Simulation summary

At the PBEsol level, wurtzite CdS (P63mc) (at 1.5 GPa) shows an effective mass of electrons of 0.12 m_e. In the lab, CdS (P63mc) at ambient pressure shows an electron mass of 0.2 m_e (0 K).
At the LDA level, NbMo2 (I4/mmm, tetragonal) shows a lowest optical phonon frequency at Γ (imaginary shown as negative) of 194.2 cm-1.
According to an independent-particle absorption spectrum (r2SCAN, shifted to HSE06's gap), Lu6(BO3)4(CO3)2(C2O4) (P21/c, monoclinic) (gap: HSE06, wavelength: 420, thickness: 500) has a calculated optical absorption edge minus bandgap of 0.00 eV, a refractive index n (λ = 420 nm) of 1.74 and a birefringence Δn at 420 nm of 0.037.
According to r2SCAN+rVV10, LiNbO3-type lithium osmate (R3c, rhombohedral) has a density of 8.41 g/cm^3, a ΔE vs. competing phases of -31 meV/atom and a cohesive energy per atom of 5.30 eV/atom.
At the PBEsol level, GaBNP (P3m1, trigonal) shows an effective mass of electrons of 0.24 m_e.
According to PBEsol, chalcopyrite Ga0.5Al0.5As has a volume per atom of 22.8 Å³ per atom.
At the r2SCAN+rVV10 level, BaZnSi (P63/mmc, hexagonal) shows an enthalpy of formation of -0.47 eV/atom.
According to r2SCAN, Cd2Hg2Mg3ZnSe8 (Cm) (remark: doubtful) has a directional harmonic mean hole mass ⟨1/m_h*⟩⁻¹ of 0.311 m_e.
According to r2SCAN, BaCu2Sn2 (C2/m) has a magnetic moment per atom of 0.00 Bohr magnetons per atom.
According to G0W0 with spin-orbit coupling, LiGaH4 (Cmcm) has a calculated VBM–CBM gap of 7.13 eV.
According to HSE06, CdI2-type magnesium iodide has a calculated VBM–CBM gap of 4.42 eV.
At the GW (G0W0@PBE) level, hexagonal diamond Si (P63/mmc) shows a calculated VBM–CBM gap of 0.96 eV. As measured, it has a band gap of 1.2 eV (4-layer polytype, optical transmission).
At the r2SCAN level, Li3Mn2Nb3O12 (R3, rhombohedral) shows an enthalpy of formation of -2.57 eV/atom.
At the r2SCAN+rVV10 level, NaMnC4Sb (Cmcm, orthorhombic) shows a magnetic moment per atom of 0.00 Bohr magnetons per atom.
At the PBEsol+DMFT at 600 K, paramagnetic level, SrMn2O4 (C2221, orthorhombic) (double counting: following, kelvin: 600) shows a DMFT-calculated electronic gap of the paramagnet of 1.8 eV, a largest dynamically screened local magnetic moment along a single axis in the paramagnetic phase (DMFT) of 3.9 μ_B and a largest equal-time local moment ⟨m_z²⟩^(1/2) from dynamical mean-field theory (DMFT) of 3.98 μ_B.
According to r2SCAN+D4, (SeO2)(Cl2)2 (Fdd2, orthorhombic) has a volume per atom of 23.9 Å³ per atom.
According to r2SCAN, Fe2GeN3 (C2221, orthorhombic) has a magnetic moment per atom of 0.00 Bohr magnetons per atom.
According to r2SCAN, Cs2Li(OH)3 (P-62m, hexagonal) has a density of 3.45 g/cm^3 and a cohesive energy per atom of 3.42 eV/atom.
According to MACE-MPA-0+D3(BJ) (machine-learned potential), a 2D slab of BiSbS3 (Cm, monoclinic) (2 layers) has a cleavage energy of 0.29 J m-2.
According to r2SCAN, Ta3CAs (Cmcm) has a density of 14.27 g/cm^3, a ΔE vs. competing phases of 111 meV/atom, a cohesive energy per atom of 7.43 eV/atom and a density of states at the Fermi energy of 0.39 per eV per atom.
At the r2SCAN level, CaGaSiH (P3m1) shows a magnetic moment per atom of 0.00 Bohr magnetons per atom.
At the an independent-particle absorption spectrum (r2SCAN, shifted to HSE06's gap) level, RbNbS3 (Cmc21, orthorhombic) (gap: HSE06, wavelength: 589, thickness: 500) shows a calculated optical absorption edge minus bandgap of 0.84 eV, a variation of the optical absorption onset with polarisation of 0.59 eV, an α at λ = 589 nm of 3.78 per μm, a theoretical maximum solar cell efficiency for a film 500 nm thick of 14.1 %, a refractive index n (λ = 589 nm) of 3.33 and a birefringence Δn at 589 nm of 1.578.
At the PBEsol level, NbSiC (P4/nmm, tetragonal) shows a volume per atom of 11.7 Å³ per atom.
According to phonons at Γ and the response to a field (r2SCAN+D4), HfZrN2I2 (Pmm2, orthorhombic) (temperature: 300, carriers: holes, doping: 19) has a static dielectric constant used in AMSET of 14.9 and an effective POP energy of 53 meV.